First-principles data

## tetragonal Ag2ZnSnTe4 (I-4)
hybrid DFT (HSE06) results
theoretical band gap: 0.88 eV

## orthorhombic ZrPSe (Immm)
optB88-vdW results
theoretical band gap: 0.00 eV

## olivine-type cadmium orthogermanate, on the r2SCAN structure
r2SCANh results
theoretical band gap: 2.58 eV
experiment: optical gap = 3.15 eV (taken as an indirect transition, at an unstated temperature, from photoelectrolysis spectra)

## wollastonite (monocalcium silicate) (P-1)
hybrid DFT (HSE06) results
theoretical band gap: 6.66 eV

## SnPbMg2Se2Te2 (P3m1), -1% biaxial strain in the (0001) plane
DFT (r2SCAN) results
theoretical band gap: 1.17 eV

## rhombohedral ZnNiTe (R3m)
hybrid DFT (HSE06) results
theoretical band gap: 0.00 eV

## tetragonal PdSi2 (I4/mmm)
DFT-PBEsol results
theoretical band gap: 0.00 eV

## cubic NbCo2Sn
HISS results
theoretical band gap: 0.00 eV

## tetragonal Bi2Cu2InO4S2 (I4/mmm)
r2SCAN+rVV10 results
theoretical band gap: 0.00 eV

## CsCl-type caesium bromide (Pm-3m)
DD-r2SCANH results
theoretical band gap: 7.12 eV
experiment: band gap = 7.3 eV (CsCl type, mostly low-temperature values)

## orthorhombic V2WSi6 (C222)
DFT (r2SCAN) results
theoretical band gap: 0.00 eV

## monoclinic K3Na2TlF6 (C2/m)
hybrid DFT (HSE06) results
theoretical band gap: 4.91 eV